| formula | symmetry | system | theory | macroscopic Grüneisen parameter at 300 K | Cp at 300 K [J/(mol K)] | S at 298.15 K [J/(mol K)] | experimental value |
|---|---|---|---|---|---|---|---|
| B3 aluminum arsenide (AlAs) | - | at 6 GPa | PBEsol | 0.189 | 43.24 | 54.32 | AlAs (F-43m) at ambient pressure: Grüneisen parameter = 0.66 (high-temperature value, thermal expansion), heat capacity = 43.2 J/(mol K) (300 K, handbook value); AlAs (cubic, F-43m) at ambient pressure: standard entropy = 60.2 J/(mol K) (298 K) |
| monoclinic copper scandium oxide (CuScO2) | #12 | - | r2SCAN | 0.473 | 78.28 | 86.52 | - |